r2SCAN predicts that cesium lithium gallium oxide (Cs2Li3GaO4) (Ibam) has a V/N of 15 Å^3/atom. Tersoff (force field) gives zinc oxide (biaxial ε∥ = +1.5%, (0001) plane) a V/N of 12 Å^3/atom. In the lab, unstrained ZnO (P63mc) shows a volume of 11.90 Å³/atom (293 K, diffraction). PBEsol predicts that γ-magnesium silver antimonide has a lattice constant a of 6.473 Å, a mass density of 6.218 g/cm³ and a ⟨dNN⟩ of 2.803 Å. PBEsol gives aluminum arsenide (biaxial ε∥ = +2%, (111) plane) (remark: without LO-TO splitting) a highest phonon wavenumber at q = 0 (without LO–TO splitting) of 347 cm-1. Experiment gives unstrained AlAs (zinc blende, F-43m) a highest zone-centre phonon of 363 cm⁻¹ (Raman). r²SCAN+U gives Ni3O4 (C2/m) a net magnetic moment μ of 0.0 μB/atom. r²SCAN+rVV10 gives IrSBr (R-3) (spin polarisation off) a formation energy from the elements of -0.4 eV/atom. PBEsol gives magnesium zinc oxide (MgZn2O3) (P3m1) (uniaxially strained by +1% along [0001]) a lattice constant a of 3.217 Å, a unit cell dimension c of 7.936 Å, a mass density of 4.740 g/cm³, a ⟨dNN⟩ of 1.971 Å, a smallest first-neighbour distance of magnesium of 1.963 Å and a longest Mg–X distance (X = first-shell neighbor) of 1.983 Å. r²SCAN+rVV10 gives sodium aluminum bromide (Na3AlBr6) (R-3) a mass density of 3.54 g/cm³, an energy relative to the most stable decomposition products of 68 meV per atom and an E_coh of 3.13 eV/atom. r2SCAN predicts that Th2PON (Amm2) has a mass density of 8.61 g/cm³, an energy relative to the most stable decomposition products of 66 meV per atom and an E_coh of 7.09 eV/atom. r2SCAN predicts that Ca2CdIn intermetallic (Fm-3m) has a V/N of 28 Å^3/atom. r2SCAN predicts that gallium tin germanide (GaSn8Ge) (I-4) has a formation energy from the elements of 0.2 eV/atom. a test of r²SCAN+rVV10's magnetic order (no splitting calculated) gives indium chromium bromide (InCrBr3) (C2/c) an average altermagnetic splitting ⟨ΔE⟩ from HSE06 of 0.000 eV. r²SCAN+U predicts that barium tantalum molybdenum oxide (Ba2TaMoO6) (Fm-3m) has a mass density of 7.71 g/cm³ and an energy relative to the most stable decomposition products of -72 meV per atom. r2SCAN gives strontium lanthanum gallate (I4mm) a calculated minimum direct band gap of 3.99 eV. r²SCAN+rVV10 predicts that CaSbSe2I (C2/m) has a mass density of 4.78 g/cm³, an energy relative to the most stable decomposition products of 22 meV per atom and an E_coh of 3.52 eV/atom. r2SCAN gives LiTcAl2 intermetallic (Fm-3m) a formation energy from the elements of -0.3 eV/atom.